Formula  Symmetry  System  Theory  Remark  Cell volume per atom [A^3/atom]  expt.
Li2UTe3  C2/m  -  SevenNet-0 (machine-learned potential)  -  27.8  -
CaUO4  R-3m  -  HSE06 hybrid DFT  -  12.6  -
MgP4  P21/c  at 5 GPa  PET-MAD-S 1.6 (machine-learned potential)  -  18.6  MgP4 (P21/c) at ambient pressure: volume = 19.46 Å³/atom (diffraction)
Ti10CdIn  C2/m  -  r2SCAN meta-GGA  -  17.7  -
PtLi3  Pmmm  -  HSE06 hybrid DFT  -  14.5  -
YZn3As3  Pnma  -  r2SCAN meta-GGA  -  20.3  -
Hf5CuZn4  P4/mmm  -  r2SCAN meta-GGA  -  17.5  -
CuCN2  R-3m  -4.5% uniaxial strain along [0001]  MACE-MPA-0 (machine-learned potential)  -  10.1  unstrained CuCN2 (Cmcm): volume = 10.86 Å³/atom (diffraction)
Ag2CuAl3  P-3m1  -  DFT (PBEsol)  -  15.1  -
NbPd8  I4/mmm  -  r2SCAN meta-GGA  -  15.1  -
MoPO4  Cmcm  -  r²SCAN+U  -  11.8  -
Ni4N  Pm-3m  +2.4% (001) biaxial strain  HSE06 hybrid DFT  doubtful  11.0  -
Ta5TiGa2C2  Amm2  -  r²SCAN+SOC  -  14.5  -
NbPd12Sn3  P4/mmm  -  r2SCAN meta-GGA  -  15.8  -
O3-NaCoO2  -  -0.5% strain applied along the [1-100] axis  PET-OMat-S (machine-learned potential)  -  9.6  -
Zr3RuO  Cmcm  -  DFT-LDA  -  15.9  -